Calculated properties

At the r2SCAN+U+rVV10 level, Mn₃ICl₇ (Cm, No. 8) shows an average volume per atom of 24.9 Å³ per atom.

At the r2SCAN+rVV10 level, CsNiPuS₃ (Cmcm, No. 63) shows an average volume per atom of 25.6 Å³ per atom.

According to PET-OMAD-S (machine-learned potential), Ag₂CdSiS₂Se₂ (Fmm2, No. 42) has an average volume per atom of 23.2 Å³ per atom.

At the r²SCAN level, RhIr2InB (P4/mmm) shows an average volume per atom of 14.1 Å³ per atom.

At the GGA-PBEsol level, LaIr₂CdBi₂ (P-4m2, No. 115) shows an average volume per atom of 24.3 Å³ per atom.

According to MACE-MPA-0 (machine-learned potential), V2TaCrNb2C6 (C2) (remark: not the ground state) has an average volume per atom of 10.2 Å³ per atom.

At the GGA-PBEsol level, B₃As₂Sb (Imm2, No. 44) ((010) in-plane biaxial strain of -2.4%) shows an average volume per atom of 14.4 Å³ per atom.

According to r²SCAN, a random mixed crystal of CuAlₓIn₁₋ₓSe₂ (x = 0.25) (I-42d, No. 122) has an average volume per atom of 23.8 Å³ per atom.

According to MACE-MPA-0 (machine-learned potential), Sr₃PtAlIn₂Sn₂ (Amm2, No. 38) has an average volume per atom of 27.5 Å³ per atom.

At the r2SCAN+rVV10 level, TmAlS3 (Ama2) shows an average volume per atom of 24.6 Å³ per atom.

According to GGA-PBEsol, CaMg₂InO (P4/mmm, No. 123) has an average volume per atom of 18.4 Å³ per atom.

According to PET-OMat-S (machine-learned potential), Ca₂MgCu₂ (Immm, No. 71) has an average volume per atom of 23.1 Å³ per atom.

According to r²SCAN, SrLiAs (P63/mmc) has an average volume per atom of 23.8 Å³ per atom. As measured, SrLiAs (Pnma) has a volume of 23.13 Å³/atom (295 K, diffraction).

At the GGA-PBEsol level, Pt₃Pd (Pm-3m, No. 221) shows an average volume per atom of 14.9 Å³ per atom.

According to r²SCAN, CoMoN₂ (P6₃mc, No. 186) has an average volume per atom of 10.3 Å³ per atom.

According to HSE, Ag₂CdSiSeTe₃ (Cm, No. 8) has an average volume per atom of 30.2 Å³ per atom.